Calculated properties

Task: estimate the hybrid DFT (HSE06) result for PbLaAlS4 [P21, no. 4].
Answer: theoretical smallest direct gap 3.32 eV and theoretical Eg (with SOC) 2.79 eV

Q: What does hybrid DFT (HSE06) give for mercury(I) molybdate [P2/c, no. 13]?
A: The theoretical smallest direct gap is 3.35 eV.

Task: estimate the hybrid DFT (HSE06) result for Cs2SnF4 [I4mm, no. 107].
Answer: theoretical smallest direct gap 4.63 eV

Q: What does hybrid DFT (HSE06) give for K2NiF4-type Cs2CdCl4 [I4/mmm]?
A: The theoretical smallest direct gap is 5.06 eV.

Q: What does r2SCAN+rVV10 give for NaSnTeI [Pmm2, no. 25]?
A: The theoretical smallest direct gap is 0.62 eV.

Q: What does hybrid DFT (HSE06) give for Mg2ScNbO6 [R3, no. 146]?
A: The theoretical smallest direct gap is 5.54 eV.

Task: estimate the hybrid DFT (HSE06) result for TaNb2N5 [Cmcm, no. 63].
Answer: theoretical smallest direct gap 2.05 eV

In the lab, V2O5 (Pmmn) shows a smallest direct gap of 2.3 eV (powder, diffuse reflectance).
Q: What does hybrid DFT (HSE06) give for divanadium pentoxide [C2, no. 5]?
A: The theoretical smallest direct gap is 2.49 eV.

Q: What does hybrid DFT (HSE06) give for Cs2Pt3Po4 [C2/m]?
A: The theoretical smallest direct gap is 1.13 eV.

Q: What does DFT (r2SCAN) give for LaTa3WO12 [Pm]?
A: The theoretical smallest direct gap is 2.27 eV.

Task: estimate the hybrid DFT (HSE06) result for Mg2HgF6 [P-31m, no. 162].
Answer: theoretical smallest direct gap 5.76 eV

Q: What does r2SCAN+rVV10 give for Cs2LiRuBr6 [P-3m1, no. 164]?
A: The theoretical smallest direct gap is 0.58 eV.

Task: estimate the hybrid DFT (HSE06) result for LuMnAsSe [Pmmn, no. 59].
Answer: theoretical smallest direct gap 0.70 eV

Task: estimate the r2SCANh result for MgBe2P2 [P-3m1, no. 164].
Answer: theoretical smallest direct gap 3.63 eV and density 2.43 g/cm³

Task: estimate the hybrid DFT (HSE06) result for (H3O)I·H2O [P1, no. 1].
Answer: theoretical smallest direct gap 4.51 eV

Q: What does DFT (r2SCAN) give for TlMn4AsS3 [Amm2]?
A: The theoretical smallest direct gap is 1.14 eV.

Q: What does hybrid DFT (HSE06) give for NaBiO2 [C2/c]?
A: The theoretical smallest direct gap is 1.88 eV.

Task: estimate the DFT (r2SCAN) result for BaZnTe2O7 [Ama2, no. 40].
Answer: theoretical smallest direct gap 2.47 eV

Task: estimate the hybrid DFT (HSE06) result for LaAuO2 [R-3m, no. 166].
Answer: theoretical smallest direct gap 3.83 eV

Q: What does hybrid DFT (HSE06) give for HgPt2I6 [P-1, no. 2]?
A: The theoretical smallest direct gap is 2.11 eV.

Task: estimate the hybrid DFT (HSE06) result for Cs2AgI5 [Pmm2, no. 25].
Answer: theoretical smallest direct gap 1.55 eV

Task: estimate the hybrid DFT (HSE06) result for MgAl2TiO6 [R3, no. 146].
Answer: theoretical smallest direct gap 5.34 eV

Q: What does HSEsol give for RbPbSb [P63mc, no. 186]?
A: The theoretical smallest direct gap is 0.80 eV, the density is 5.85 g/cm³ and the decomposition energy (negative if stable) is -19 meV atom⁻¹.

Q: What does hybrid DFT (HSE06) give for K2O2 [P63/mmc]?
A: The theoretical smallest direct gap is 4.40 eV.